Experimental results

Li2PbSiS4 (tetragonal, I-42m, 16 atoms per cell) by measurement -> cell volume V 323 Å³
CsBO2 (R-3c, hexagonal axes, 72 atoms per cell, diffraction) by measurement -> cell volume V 1350 Å³
CsTbCdSe3 (Cmcm, 24 atoms per cell, 153 K, diffraction) by measurement -> cell volume V 750 Å³
LuSi2Pt2 (I4/mmm, Z = 2, diffraction) by measurement -> cell volume V 167 Å³
AlNi3 (AuCu3 I type (L1_2), Pm-3m, 4 atoms per cell) by measurement -> cell volume V 46 Å³
CaAl4O7 (C2/c, 48 atoms per cell, 295 K, diffraction) by measurement -> cell volume V 596 Å³
C8H3BO2 (P-6m2, Z = 3, diffraction) by measurement -> cell volume V 660 Å³
Li8AmO6 (Li8SnO6 type, R-3, hexagonal axes, 45 atoms per cell) by measurement -> cell volume V 437 Å³
Ga3Sm5 (Cr5B3 type, I4/mcm, Z = 4) by measurement -> cell volume V 864 Å³
Ca14MnBi11 (I41/acd, 208 atoms per cell, diffraction) by measurement -> cell volume V 6480 Å³
BiIO (P4/nmm, Z = 2, diffraction) by measurement -> cell volume V 147 Å³
CsBa2Cr2F11 (I4/mmm, 32 atoms per cell, 293 K, diffraction) by measurement -> cell volume V 552 Å³
Hf2SC (P63/mmc, Z = 2, powder XRD) by measurement -> cell volume V 118 Å³
Tb (hexagonal, P63/mmc, 2 atoms per cell) by measurement -> cell volume V 64 Å³
Hg3TeO6 (Ia-3d, 160 atoms per cell, diffraction) by measurement -> cell volume V 2400 Å³
PH3O4 (P212121, Z = 8, 293 K, diffraction) by measurement -> cell volume V 563 Å³